According to rMS-RPBEl, Ac2SiI2 [P-3m1] has a computed band gap of 0.47 eV. According to rVV10, InGa3Te3Se [P3m1] (+1.5% (0001) biaxial strain) (remark: without LO-TO splitting) has a highest Γ-point phonon frequency of 261 cm^-1. At the r2SCAN with HSE06 band edges level, the S_P defect in BaPt2P3 [P21/c] (at (0.07, 0.12, 0.57), Wyckoff 4e, for the growth condition that minimizes the defect's E_f) shows an E_form at the VBM (q = +1) of 0.88 eV and an E_form at the VBM (q = 0) of 1.34 eV. According to r2SCAN+rVV10, HfSiON glass (23.8 at.% Hf, 14.6 at.% Si, 30.8 at.% O and 30.8 at.% N) (remark: a learned potential made the glass) has a k_min(300 K) in the Cahill-Pohl model of 0.97 W/m·K, a Cahill-Pohl minimum thermal conductivity at high temperature of 1.1 W/m·K, a longitudinal sound speed cL of 5.17 km/s and a shear-wave velocity VS of 2.74 km/s. According to DFT (r2SCAN), FeCuAl2 [Fm-3m] has a total magnetic moment per atom of 0.00 μB/atom. At the DFT (r2SCAN) level, Sc6Cu5Si [Cmmm] shows a volume-normalised absorption cross-section of a small spherical particle in water over 400–700 nm of 21 μm²/μm³ and a volume-normalised absorption cross-section of a small spherical particle in water over 700–1350 nm of 9.4 μm²/μm³. At the r2SCAN+rVV10 level, FeVSe2 [P-4m2] shows a L* (CIELAB colour) of 65, an a* of -3, a CIELAB b* of -5 and a chroma in the CIE L*a*b* colour space of 6. According to r2SCAN+rVV10, Sr8As5S [I-4] has a rigidity modulus of 24.0 GPa, an elastic modulus of 60.4 GPa, a Poisson's ratio of 0.26, a crystal density of 4.49 g/cc, a K of 41.6 GPa and an A^U of 0.46. At the DFT (r2SCAN) level, PdAu6Al [Amm2] shows a C44 of 10.9 GPa, a C55 of 39.8 GPa and a C66 of 53.7 GPa. According to r2SCAN+rVV10 with HSE06 band edges, O vacancy in Bi6TeO12 [R-3] (site 18f at 0.04 0.2 0.39) (remark: further charges may be stable) has a trap level Et − Ev (2+/0) of 2.06 eV and a trap depth Ec − Et (2+/0) of 1.46 eV. At the r2SCAN+rVV10 level, P-3m1 Ge2Sb2Te5(0001) on P63mc ZnS(0001)A [4H polytype] shows an interfacial work of separation of 0.446 J m⁻², a shortest distance across the interface of 2.55 Å and an interface dipole (ID) of 0.0495 eV. According to r2SCAN+rVV10, ZnN4H8Te [P21] has an energy above the hull (EAH) of 157 meV/atom, an E_coh per atom of 3.21 eV atom⁻¹, a crystal density of 2.95 g/cc and a formation energy per atom including spin-orbit coupling of -0.200 eV atom⁻¹. At the DFT (PBEsol) level, SrPdFeP2 [F222] shows a crystal density of 5.853 g/cc, an average nearest-neighbor distance ⟨dNN⟩ of 2.508 Å, a unit cell dimension a of 5.612 Å, a b-axis length of 5.616 Å, a unit cell dimension c of 11.23 Å and an average distance from the P site to its 4 nearest neighbors of 2.330 Å. At the DFT (r2SCAN) level, TbGa3 [Pm-3m] shows a reflectance (λ = 450 nm) of 72 %, a reflectance (λ = 550 nm) of 71 %, a reflectance (λ = 633 nm) of 69 % and a reflectance (λ = 650 nm) of 69 %. At the DFT (r2SCAN) level, CaRu(BO3)2 [R-3] shows a largest local spin moment inside an integration sphere of 1.18 μB. At the hybrid DFT (HSE06) level, HgI2 (mercuric iodide) [P-3m1] shows a computed minimum direct band gap of 2.41 eV. When HgI2 (P42/nmc) is measured, the band gap is 2.13 eV.